[r2SCAN] VPd9Sn2 (P4/mmm): slope of ln(magnetic moment) vs. ln(volume) = 1.47, bulk modulus under hydrostatic loading = 171 GPa
[PBEsol] Li₃ZnSc₈Ni₄ (I4/mmm): calculated band-gap energy = 0.0 eV
[r2SCAN] Cs₂TcF₇ (C2/c): mean Bader atomic volume of cesium = 34.9 Å³, mean Bader atomic volume of technetium = 8.9 Å³, mean Bader atomic volume of fluorine = 15.0 Å³
[r2SCAN] Cu₄As (I4/m) (remark: metallic, and in good metals electrons carry most of the heat): K/μ = 3.78, longitudinal sound velocity = 4.61 km s⁻¹, vt = 2.04 km s⁻¹, Debye sound velocity vD = 2.30 km s⁻¹, θD = 295 K, lower limit of lattice thermal conductivity = 0.90 W/m·K
[r2SCAN] MgPd₆Cu₂ (P3̄m1): resistivity–mean free path product along the worst axis = 15.6 ×10⁻¹⁶ Ω m²
[r²SCAN+rVV10] ordered YTe₀.₅S₀.₅ (R3m): G-modulus = 51 GPa, E = 126 GPa
[PBEsol] Cd₂ZnSe₃ (P3m1): calculated minimum direct band gap = 0.526 eV; vs expt.: Cd2ZnSe3 (alloy, P63mc): band gap = 1.99 eV (295 K, photoluminescence)
[r²SCAN+U] In₂MoO₅ (C2/c): ρ = 6.94 g/cm³, energy above the convex hull of competing phases = 78 meV atom⁻¹